Simulation summary

r2SCAN+rVV10 gives Ir1 Se6 Ta2 (C2/m, #12) a states at the Fermi level per eV per atom of its element (Ir 5d) of 0.12, a states at the Fermi level per eV per atom of its element (Ta 5d) of 0.44 and a states at the Fermi level per eV per atom of its element (Se 4p) of 0.079.
DFT (r2SCAN) predicts that α-SnS (Pnma) has a Frohlich coupling (hole) of 0.63 and a Frohlich coupling (electron) of 0.46.
hybrid DFT (HSE06) gives La1 Nb1 O4 (Cmc2_1, #36) a calculated least direct gap of 4.62 eV and a calculated band gap with spin-orbit coupling of 4.41 eV. As measured, La1 Nb1 O4 (C2/c) has an optical gap of 4.35 eV (from a fit that allows for excitons, at an unstated temperature, by diffuse reflectance, on a powder). As measured, La1 Nb1 O4 (monoclinic fergusonite, C2/c) has a band gap of 4.35 eV (powder, UV-vis diffuse reflectance).
DFT (r2SCAN) predicts that B2 Ge1 Ni6 (Immm, #71) has a mean Bader basin volume (Ni) of 10.2 Å³, a mean Bader basin volume (Ge) of 12.0 Å³ and a mean Bader basin volume (B) of 6.9 Å³.
r2SCAN+U predicts that Co3Fe4(PO4)6 (P-1) has a mean Bader charge (Co) of 1.49 e, a mean Bader charge (Fe) of 2.04 e, a mean Bader charge (P) of 3.89 e and a mean Bader charge (O) of -1.50 e.
r2SCAN shifted to the HSE06 gap predicts that La2 O6 W1 (P2/c, #13) has a refractive index at 589 nm (along b) of 2.13, a refractive index at 589 nm (at 44° from a) of 2.13 and a refractive index at 589 nm (at 31° from c) of 2.22.
r2SCAN+rVV10 gives Ce3 Pa1 Rb3 Te8 (R-3m, #166) an energy above hull of 17 meV/atom, a cohesive energy of 4.35 eV/atom and a density of 5.11 g/cm³.
PBE0 gives Ca2SnO4 (Pbam) a calculated least direct gap of 5.33 eV, a calculated band gap with spin-orbit coupling of 5.27 eV, a density of 4.80 g/cm³ and an energy above competing phases of -25 meV/atom. Experiment gives it a band gap of 5.05 eV.
DFT (r2SCAN) gives ThPaO4 (R-3m) a site moments (Pa) of 0.72 μB.
DFT (r2SCAN) predicts that Ag1 La1 Y1 Zn1 (F-43m, #216) has a states at the Fermi level per eV per atom of its element (La 5d) of 1.03, a states at the Fermi level per eV per atom of its element (La 4f) of 0.11, a states at the Fermi level per eV per atom of its element (Y 4d) of 0.79, a states at the Fermi level per eV per atom of its element (Ag 4d) of 0.078 and a states at the Fermi level per eV per atom of its element (Zn 3d) of 0.010.
DFT-PBEsol predicts that Ag1 Ge2 H6 K1 (Pm, #6) has a static dielectric constant of 7.4.
derived from the study of a defect (r2SCAN, against HSE06's band edges), and from the study of self-trapping (r2SCAN, with the carrier's self-interaction removed) predicts that LaVO4 (I41/a) has a cost of replacing a hole by a proton of -1.53 eV.
DFT (r2SCAN) predicts that ErIrGe (Pnma) (remark: metallic, and in good metals electrons carry most of the heat) has a bulk over shear modulus of 2.06, a longitudinal sound speed of 4.36 km/s, a transverse sound speed of 2.37 km/s, a mean sound speed of 2.64 km/s, a Debye temperature of 299 K and a minimum lattice thermal conductivity of 0.73 W/(m K).
DFT-PBEsol gives Se2 Ti1 (Fd-3m, #227) a lowest optical phonon at the zone centre (negative if imaginary) of 84.18 cm⁻¹.
DFT-PBEsol predicts that ScBr3 (Pm-3m) has a lowest optical phonon at the zone centre (negative if imaginary) of 44.36 cm⁻¹, a mean electronic relative permittivity of 4.463, a long-wavelength refractive index (mean over directions) of 2.112 and a birefringence (extraordinary less ordinary index) of 0.000.
hybrid DFT (HSE06) gives a (001)-oriented surface of Ca2 Ga1 O6 Ru1 (P2_1/c, #14) (2 O termination above GaRu, from the bulk band edges) a surface electron affinity of 4.72 eV.
DFT (r2SCAN) predicts that a (100)-oriented surface of Ag1 O2 Rb1 (C2/c, #15) (9.8 Å thick) has a surface energy of 0.49 J/m².
r2SCAN+rVV10 gives BiBrTe on BiTeBr a binding energy of 10.10 meV/Å², a spacing of 3.584 Å and an interface dipole of -0.032 eV.
DFT (r2SCAN) gives Au4 La5 Y1 Zn2 (I4mm, #107) (remark: without LO-TO splitting) a highest zone-center phonon of 144 cm⁻¹.
r2SCAN+rVV10 gives Rh(001) on Ca-ended CaSnO3(010) (orthorhombic perovskite structure) (remark: this method failed a lab check: a work of adhesion's change between two substrates) a work of separation of 1.29 J/m², a work of adhesion (at most twice the metal's surface energy) of 1.29 J/m² and a contact angle of 126 degrees.
hybrid DFT (HSE06) gives Ni1 O6 Sr1 Te1 (P312, #149) a calculated band gap of 3.25 eV.
r2SCAN+rVV10 gives glassy HfO2-Ta2O5-Al2O3-ZrO2 (molar ratio 47.1:19:11.8:22.2) (remark: a learned potential made the glass; this method failed its lab check; its conductivities tend to be low) a Allen-Feldman thermal conductivity (100 K) of 0.382 W/(m K), a Allen-Feldman thermal conductivity (150 K) of 0.539 W/(m K), a Allen-Feldman thermal conductivity (200 K) of 0.662 W/(m K), a Allen-Feldman thermal conductivity (250 K) of 0.755 W/(m K), a Allen-Feldman thermal conductivity (400 K) of 0.910 W/(m K) and a Allen-Feldman thermal conductivity (500 K) of 0.961 W/(m K).
r2SCAN+rVV10 gives TaAs(001) grown on RhTe(10-10) a shortest distance across of 2.47 Å.
hybrid DFT (HSE06) gives a (101)-oriented surface of Ag1 Cs1 F3 (I4/mcm, #140) (half a plane of F termination above half a plane of Ag, half a plane of F and CsF, from the bulk band edges) a surface ionization energy of 7.02 eV.